Ionization potential
- cadmium: 868 kJ/mol
- rubidium: 403 kJ/mol